Simulation summary

crystal  space group  case  lab value  theory  remark  result
NiAs-type PtSn  P6<sub>3</sub>/mmc, no. 194  (0001)-plane biaxial strain: -0.75%  unstrained PtSn (P63/mmc): volume = 19.91 Å³/atom (diffraction)  GGA-PBEsol  -  average volume per atom 19.8 Å³/atom
Pd<sub>6</sub>PtAg<sub>2</sub> intermetallic  C2/m, no. 12  -  -  r²SCAN  -  bulk modulus −V(∂P/∂V) 165 GPa
A15 Mo<sub>3</sub>Al  Pm-3n, no. 223  at T = 600 K  -  r²SCAN  -  phonon frequency below which 50% of the heat is carried 110 cm^-1; phonon frequency below which 90% of the heat is carried 201 cm^-1
lanthanum ruthenium boride LaRu<sub>3</sub>B<sub>2</sub>  P6/mmm, no. 191  (0001)-oriented surface, half a plane of Ru termination above LaB<sub>2</sub>  -  r²SCAN  -  vacuum work function 3.61 eV
Eu<sub>2</sub>GeOsO<sub>8</sub>  C2, no. 5  at T = 300 K  -  r²SCAN  -  phonon frequency below which 50% of the heat is carried 53 cm^-1; phonon frequency below which 90% of the heat is carried 127 cm^-1
AgIn<sub>2</sub>SbTe<sub>2</sub>  I-4m2, no. 119  -  -  HSE06 + SOC  -  σ<sub>aa</sub>/τ at zero doping and T = 300 K 0.0032 ×10¹⁸ per Ω m s; σ<sub>aa</sub>/τ at zero doping and T = 600 K 0.14 ×10¹⁸ per Ω m s; σ<sub>aa</sub>/τ at zero doping and T = 900 K 0.57 ×10¹⁸ per Ω m s; undoped conductivity σ along lattice vector c divided by scattering time τ at 600 K 0.13 ×10¹⁸ per Ω m s; undoped conductivity σ along lattice vector c divided by scattering time τ at 900 K 0.54 ×10¹⁸ per Ω m s
Mn<sub>3</sub>Zn<sub>11</sub> intermetallic  Immm, no. 71  -  -  r²SCAN  -  slope of ln(magnetic moment) vs. ln(volume) 0.43; bulk modulus −V(∂P/∂V) 87.9 GPa
ScFe<sub>2</sub>BC  Cmcm, no. 63  (112)-oriented surface  -  r²SCAN  -  E<sub>ad</sub> of H using r²SCAN -0.818 eV; CO adsorption energy using the regularized-restored SCAN (r²SCAN) functional -2.08 eV; ΔE(H*) − ΔE(CO*) computed with r2SCAN 1.26 eV
melt-quenched amorphous SiO<sub>2</sub>  -  substitutional hafnium impurity at the silicon site (Hf<sub>Si</sub>)  -  HSE  this method missed its lab check; a learned potential made the glass; HSE06 spreads holes too much in silica  standard deviation over sites of the vertical charge transition level above the VBM, charge +1 to 0 0.39 eV; standard deviation over sites of the vertical charge transition level above the VBM, charge -1 to 0 0.65 eV
RuRh<sub>3</sub> intermetallic  P6<sub>3</sub>/mmc, no. 194  -  -  GGA-PBEsol  -  average volume per atom 13.5 Å³/atom
sodium tantalum sulfide Na<sub>3</sub>TaS<sub>4</sub>  P-43m, no. 215  -  -  LDA  -  enthalpy of formation -1.11 eV atom⁻¹
film of hexagonal V<sub>2</sub>AlC(0001) on tetragonal BiOF(001)  -  -  -  r2SCAN+rVV10 with HSE06 band edges  this method failed a lab check: a barrier's change between two metals on one substrate  Φ<sub>Bp</sub> 3.46 eV
Cs2AgCaCl6  P4/mmm  -  -  HSE  -  calculated band gap E<sub>g</sub> 0.00 eV
chalcopyrite AgAlSe2  I-42d  at 300 K  -  r²SCAN  -  lattice heat conductivity 0.85 W/(m K); isotope-pure lattice thermal conductivity (LTC) 0.85 W/(m K); lattice thermal conductivity including grain-boundary scattering (100 nm grains) 0.67 W/(m K); thermal diffusivity due to phonons 0.54 mm²/s; isochoric heat capacity per unit volume 1.56 MJ/(m³ K); heat-capacity-weighted anharmonic phonon linewidth as a percentage of frequency 4.4
Hf2S3Te  P3m1  -  -  LDA  -  average volume per atom 22.4 Å³/atom
manganese titanium sulfide MnTi<sub>3</sub>S<sub>6</sub>  P-31c, no. 163  -  -  r²SCAN  -  enthalpy of formation -1.51 eV atom⁻¹
MnCoGa<sub>2</sub> intermetallic  P4/mmm, no. 123  -  MnCoGa2 (Fm-3m): volume = 12.47 Å³/atom (diffraction)  r²SCAN  -  average volume per atom 13.1 Å³/atom
Ni6IrPt  P4/mmm  -  -  r²SCAN  -  interband contribution to ε<sub>2</sub> at 3 eV 12; interband contribution to ε<sub>2</sub> at 5 eV 5.2
MgCo<sub>2</sub>Ga<sub>3</sub> intermetallic  Cmcm, no. 63  -  -  r²SCAN  -  3d orbital population per Co atom (occupied states) 8.0; centroid of the occupied Co 3d PDOS (E<sub>F</sub> = 0) -2.15 eV; 4s orbital population per Ga atom (occupied states) 1.2; centroid of the occupied Ga 4s PDOS (E<sub>F</sub> = 0) -7.08 eV; 4p orbital population per Ga atom (occupied states) 2.3; centroid of the occupied Ga 4p PDOS (E<sub>F</sub> = 0) -4.02 eV
calcium aluminum silicide Ca<sub>2</sub>AlSi  Amm2, no. 38  -  -  r²SCAN  -  hyperbolic bandwidth 0.34 eV; mean imaginary part of the interband dielectric function from 800 to 2500 nm 8.5
CuC<sub>3</sub>NH<sub>4</sub>I  P-1, no. 2  -  -  r2SCAN+rVV10  -  in-plane electron effective mass 4.2 m_0; electron DOS mass m<sub>de</sub> 6.0 m_0; N<sub>C</sub> (300 K) 3.7e+20 per cm³; energy separation between the two lowest conduction bands 1.52 eV; hole mass 3.7 m_0; hole mass m<sub>h</sub> along the layers 3.1 m_0
CsGa<sub>3</sub> intermetallic  I-4m2, no. 119  -  -  r2SCAN + SOC  The undoped crystal's own electrons and holes change the coefficient by 10 μV/K or more up to 10¹⁹ per cm³ at 600 K and up to 10²⁰ at 900 K, and the second set's often at heavier doping and lower temperature too. Those values hang on the gap, and on giving electrons and holes the same relaxation time. r2SCAN usually makes a gap too narrow. HSE06 gives these bands a gap of 0.43 eV  300 K thermoelectric power (TEP) without doping 43 μV/K; 600 K thermoelectric power (TEP) without doping 50 μV/K; 900 K thermoelectric power (TEP) without doping 29 μV/K
thorium iridium silicide ThIrSi<sub>3</sub>  I4mm, no. 107  -  -  PBEsol + SOC  -  superconducting gap parameter Δ 0.12 meV; λ<sub>L</sub> 65 nm; coherence length in the superconducting state 590 nm; electronic specific heat coefficient γ including electron-phonon enhancement 6.5 mJ/(K² mol of formula units); spin-summed density of states at the Fermi energy 0.38 per eV per atom; plasma energy ħω_p 3.7 eV
MgZrCu<sub>2</sub> intermetallic  Fm-3m, no. 225  -  -  r²SCAN  -  average atomic basin volume of magnesium from Bader analysis 5.7 Å3; average atomic basin volume of zirconium from Bader analysis 15.5 Å3; average atomic basin volume of copper from Bader analysis 21.4 Å3
rubidium nickel oxide Rb<sub>2</sub>NiO<sub>2</sub>  I4/mmm, no. 139  -  -  HSE  -  largest unsigned sphere-projected magnetic moment among nickel sites 1.42 μ_B; largest unsigned sphere-projected magnetic moment among oxygen sites 0.26 μ_B
NbV<sub>6</sub>Ru<sub>5</sub> intermetallic  Cmmm, no. 65  -  -  r²SCAN  -  average volume per atom 13.7 Å³/atom
BaCaCdAs2  Cmc21  -  -  r2SCAN+rVV10  -  NN Cd–As separation 2.69 angstrom; NN Ca–As separation 2.95 angstrom; NN Ba–As separation 3.27 angstrom
Nb12In3Sb  Pmmm  -  -  r²SCAN  -  μ_0M_s 0.067 T; spin polarization at the Fermi level 5 %
Mn<sub>3</sub>O<sub>5</sub>F  C2/m, no. 12  -  -  HSE  -  calculated lowest direct bandgap 0.59 eV
dhcp Pd  P6<sub>3</sub>/mmc, no. 194  ε_[11-20] = -1.6%, uniaxial  unstrained Pd (Fm-3m): volume = 14.75 Å³/atom (diffraction)  MACE-MPA-0 (machine-learned potential)  -  average volume per atom 15.5 Å³/atom
zirconium selenide Zr<sub>3</sub>Se<sub>2</sub>  I4/mmm, no. 139  -  -  rVV10  -  frequency of the lowest Γ-point optical mode (negative values denote imaginary frequencies) 77.41 cm^-1
yttrium indium gallium phosphide Y<sub>6</sub>In<sub>2</sub>GaP<sub>3</sub>  C2/m, no. 12  (010)-plane biaxial strain: +0.5%  -  PET-OMat-S (machine-learned potential)  -  elastic strain energy 0.410 meV atom⁻¹; mean in-plane normal stress in the tension-positive convention 0.519 GPa